- monoclinic nickel tungstate: r2SCAN0 Ni spin moment 1.75 Bohr magnetons [experimental value: ordered moment = 2.25 μB (single crystal, for Ni, single-crystal neutron diffraction)]